Simulation summary

* LiI₃ [#5]: r²SCAN+D4, averaged at 300 K mean hole mass 1.31 mₑ
* anti-rutile dititanium nitride, +0.8% uniaxial strain along [110]: DFT-PBEsol volume 12 Å³ per atom [observed: unstrained Ti2N (P42/mnm): volume = 12.37 Å³/atom (diffraction)]
* Y₄MgNi₂Bi [#140]: DFT (r2SCAN) largest atomic moment 0.06 μB, magnetisation 0.07 T, size of the spin polarisation at Fermi level 6 %, lead of parallel spins over the best other order 7 meV per magnetic atom
* antifluorite dirubidium telluride: DFT-PBEsol volume 50 Å³ per atom
* AuAg₂In [#164]: DFT-PBEsol resistivity times mean free path, ρλ (mean over directions) 9.485 10⁻¹⁶ Ω m², resistivity times mean free path, ρλ (in the basal plane) 8.691 10⁻¹⁶ Ω m², resistivity times mean free path, ρλ (along c) 11.60 10⁻¹⁶ Ω m², Poisson's ratio (Hill average) 0.410, longitudinal speed of sound in a polycrystal 3.288 km/s, transverse speed of sound in a polycrystal 1.286 km/s
* RbLiAl₂Se₄ [#46]: HSEsol computed band gap 3.7 eV
* WMoN₂ [#187], P-6m2 order with 12% unlike pairs: DFT-PBE computed band gap 0.0 eV
* CaZn₂Al₂ [#139]: r²SCAN, from the optical spectrum plasma energy of the free electrons 6.37 eV
* manganese dibromide (MnBr₂) [#60]: r²SCAN+U+rVV10 computed band gap 3.7 eV [observed: MnBr2 (P-3m1): band gap = 4.4 eV (film, 1 layer, 1.7 K, scanning tunnelling spectroscopy)]
* zinc-blende ZnSe: hybrid DFT (HSE06) computed band gap 2.5 eV [observed: band gap = 2.7 eV (bulk)]
* SrPdCl₆ [#216]: r²SCAN+rVV10 density-of-states mass of the electrons 1.07 mₑ, electron mass in the lightest direction 0.54 mₑ, electron mass in the heaviest direction 0.54 mₑ, electrons' distance to the next band at their edge 1.29 eV, density-of-states mass of the holes 6.56 mₑ, hole mass in the lightest direction 1.74 mₑ
* 2H-silver aluminium oxide, at 8 GPa: PET-OMat-S (machine-learned potential) mean lattice thermal conductivity at 300 K 50.84 W/(m K), lattice thermal conductivity across the c axis at 300 K 55.23 W/(m K), lattice thermal conductivity along the c axis at 300 K 42.06 W/(m K), mean lattice thermal conductivity at 300 K with a single isotope of each element 51.67 W/(m K)
* GaBP₂ [#115]: DFT-PBE computed band gap 0.4 eV
* CsBaCl₃ [#74]: r²SCAN+rVV10 density 3.18 g/cm³, energy above competing phases 83 meV/atom, cohesive energy 4.06 eV/atom
* MgHgS₂ [#115], +2% biaxial strain in the (001) plane: hybrid DFT (HSE06) computed smallest direct gap 2.085 eV
* TlRhS₂ [#166]: DFT (r2SCAN) density 7.59 g/cm³, energy above competing phases 37 meV/atom, cohesive energy 3.88 eV/atom, states at Fermi level 0.16 per eV per atom